Thorium has an ionization energy of 6.31 eV. The ionization energy of the lithium atom is 5.39 eV. The measured ionization energy of rhenium is 7.83 eV. The ionization energy of iridium is 8.97 eV. What is the ionization energy of hafnium? It is 6.83 eV. For cerium, the ionization energy is 5.54 eV.